Simulation summary

When TiMnCoSn in F-43m, cubic is calculated with DFT-r2SCAN, the V/N is 15.1 Å^3/atom.
We ran DFT-r2SCAN on Sr2ZnIn2 in Amm2, orthorhombic and found that its V/N is 29.9 Å^3/atom.
We ran DFT-r2SCAN on Pd7S4 in P21212 and found that its V/N is 16.1 Å^3/atom.
When RuRh4In5 in P4/mmm, tetragonal is calculated with DFT-r2SCAN, the V/N is 16.4 Å^3/atom.
We ran DFT-r2SCAN on fergusonite HoNbO4 and found that its V/N is 12.1 Å^3/atom.
When Mn2NiAl3 in P4/mmm is calculated with DFT-PBEsol, the V/N is 12.3 Å^3/atom.
We ran r2SCAN+rVV10 on K2PaI8 in C2/m, monoclinic and found that its V/N is 49.3 Å^3/atom.
Experimentally, ZnH2Se2O8 (P21/c) has a volume of 12.20 Å³/atom (diffraction). We ran DFT-r2SCAN on ZnH2Se2O8 in P21/c, monoclinic and found that its V/N is 12.2 Å^3/atom.